formula, symmetry, system, functional, remark, volume per atom [Å³ per atom], observed
ScZrPt2Sn2, R3m, -, r2SCAN, -, 21.7, -
SrFe2Si2, Fddd, -, r2SCAN, -, 18.0, -
Na3MoO4Cl, P4/nmm, -, revPBE+D3, D3 may have made this false, 16.6, "volume 16.66 Å³/atom (296 K, diffraction)"
TbLiS2, R-3m, -, PBEsol, -, 19.7, -
HgZn3S2Se2, Pm, -, MACE-MPA-0 (machine-learned potential), -, 23.6, -
LiZn2GaS4, I-42m, -0.8% biaxial strain in the (100) plane, r2SCAN, -, 19.5, -
Mg2HfFeRh4, P4/mmm, -, r2SCAN, -, 14.8, -
SnSi3Ge4, P3m1, at 1 GPa, CHGNet 0.3.0 (machine-learned potential), -, 23.3, -